Simulation summary

TlLu2SCl5 (P2/c), spin-restricted; PBE; density: 4.39 g/cm3; energy of cohesion: 4.25 eV atom⁻¹
cadmium telluride (P6_3/mmc); PBEsol; volume: 27.1 Å^3/atom; vs measured: CdTe (F-43m): volume = 34.01 Å³/atom (diffraction)
K2Pt4Si (I-4m2); r2SCAN; density: 8.63 g/cm3; energy of cohesion: 4.47 eV atom⁻¹; total density of states (TDOS) at E_F: 0.24 per eV per atom
wurtzite zinc sulfide, +2.25% biaxial strain in (0001), no Poisson relaxation; PBEsol; lowest q = 0 optical phonon frequency ν_opt (minus sign if imaginary): 71.02 cm^-1